Computed values

HgK₂Se₄Sn [I-42m], (001) biaxial strain, ε = +3% / HSE06 / volume: 31.3 A^3/atom; vs measured: unstrained HgK2Se4Sn (I-42m): volume = 28.27 Å³/atom (diffraction)
Nb₂NiO₉Sr₃ [P-3m1] / r2SCAN / magnetization M: 0.13 Bohr magnetons per atom
BiCaIMg [R-3m] / r2SCAN+rVV10 / heat of formation: -1.12 eV/atom
ordered Mg₀.₇₅Zn₀.₂₅O [P4/mmm], p-type transport / r2SCAN+SOC / peak relaxation-time-normalized power factor at room temperature: 15 ×10¹⁰ W/(m K² s) / peak relaxation-time-normalized power factor at 600 K: 28 ×10¹⁰ W/(m K² s) / peak relaxation-time-normalized power factor at 900 K: 40 ×10¹⁰ W/(m K² s)
Ga2O3 [Cmc21] / r2SCAN shifted to the HSE06 gap / threshold energy for direct absorption of 1 per micrometer: 4.43 eV / calculated absorption edge offset above Eg: 0.08 eV / threshold energy for direct absorption of 10 per micrometer: 5.36 eV / α_dir(589 nm): 0.00 per μm / ideal solar cell efficiency η (thickness L = 0.5 μm, direct absorption): 0.0 %
Pb₃SSe₂ [P-3m1] / TASK (remark: doubtful) / direction-averaged hole mass mh (harmonic mean): 0.173 m_e
BiLa₃O₆ [R-3] / SevenNet-l3i5 (machine-learned potential) / heat of formation: -2.89 eV/atom
ZnTiN2 [Pna21] / vdW-DF-cx / calculated widest gap in the density of states around EF: 2.409 eV / calculated ε(lowest unoccupied) − ε(highest occupied): 2.409 eV
ScMn6Ge6 [P6/mmm] / r2SCAN / averaged Sc self-IFC: 113 N/m / averaged Mn self-IFC: 190 N/m / averaged Ge self-IFC: 138 N/m
AgPt₂W [P4/mmm] / r2SCAN / volume: 15.8 A^3/atom
ZrNi2Si2 on AlP(110) / r2SCAN with HSE06 band edges (remark: this method failed its lab check) / Schottky barrier Φn: 0.61 eV / Schottky barrier Φp: 1.65 eV
CuF₆Np [I4/m] / r2SCAN / heat of formation: -3.12 eV/atom